Computed values

Task: estimate the r2SCAN meta-GGA result for CrCo$_3$Ni$_4$ in I4/mmm.
Answer: plasma frequency 4.14 eV, r.m.s. Fermi speed 3.14 ×10⁵ m/s, figure of merit ρ$_{0λ}$ 10.6 ×10⁻¹⁶ Ω m², minimum plasma frequency 3.59 eV, highest plasma frequency ω$_p$ in any direction 4.39 eV and resistivity scaling figure of merit ρλ for the best axis 9.31 ×10⁻¹⁶ Ω m²

Q: What does r2SCAN meta-GGA give for MnS$_2$ in Pnnm?
A: The absorption cross section per unit volume of a small sphere in water from 400 to 700 nm is 18 μm²/μm³ and the absorption cross section per unit volume of a small sphere in water from 700 to 1350 nm is 9.5 μm²/μm³.

Q: What does r2SCAN + spin-orbit coupling give for Fe3Al in Fm-3m?
A: The local orbital moment on Al for spin quantisation along the a axis is 0.005 Bohr magnetons.

Q: What does r2SCAN meta-GGA give for BaPdSi$_3$ in I4mm?
A: The λ$_{dip}$ (reflectance) is 560 nm and the reflectivity at the dip is 44 %.

Task: estimate the r2SCAN+U result for Ca5Cr3O12 in Pnma.
Answer: mean atomic volume 13.8 Å³ per atom

Task: estimate the SevenNet-0 (machine-learned potential) result for CrB-type NbB (-0.8% (001) biaxial strain).
Answer: energy relative to the unstrained structure 1.627 meV/atom and mean in-plane stress (negative in compression) -2.821 GPa

Task: estimate the r2SCAN meta-GGA result for inverse perovskite Sr$_3$SbN.
Answer: mass density 4.75 g/cc and E$_{compound}$ − E$_{competing}$ phases -98 meV/atom

Task: estimate the HSE06 hybrid DFT result for CaAg$_2$In in P4/mmm.
Answer: mean atomic volume 22.9 Å³ per atom

Q: What does r2SCAN+rVV10 with HSE06 band edges give for Se$_\text{Te}$ in InSiTe$_3$ in P-31m (Δμ at the growth limit of lowest defect ΔH$_f$)?
A: The ΔE$_f$(q = 0) with the Fermi energy at the VBM is 0.08 eV.

Q: What does r2SCAN meta-GGA give for Hf$_5$GaSn$_3$ in P6$_3$/mcm?
A: The net magnetic moment μ is 0.00 Bohr magnetons per atom.

Q: What does r2SCAN+U give for FeF$_3$ in P6/mmm?
A: The mean atomic volume is 15.6 Å³ per atom.
When FeF3 (R-3c) is measured, the volume is 12.98 Å³/atom (diffraction).

Task: estimate the r2SCAN + spin-orbit coupling result for electron transport in YAuO$_3$ in Pbcm.
Answer: thermoelectric power at 300 K and a carrier density of 1e+18 cm⁻³ -735 μV/K, thermoelectric power at 300 K and a carrier density of 1e+19 cm⁻³ -536 μV/K, thermoelectric power at 300 K and a carrier density of 1e+20 cm⁻³ -338 μV/K and thermoelectric power at 300 K and a carrier density of 1e+21 cm⁻³ -142 μV/K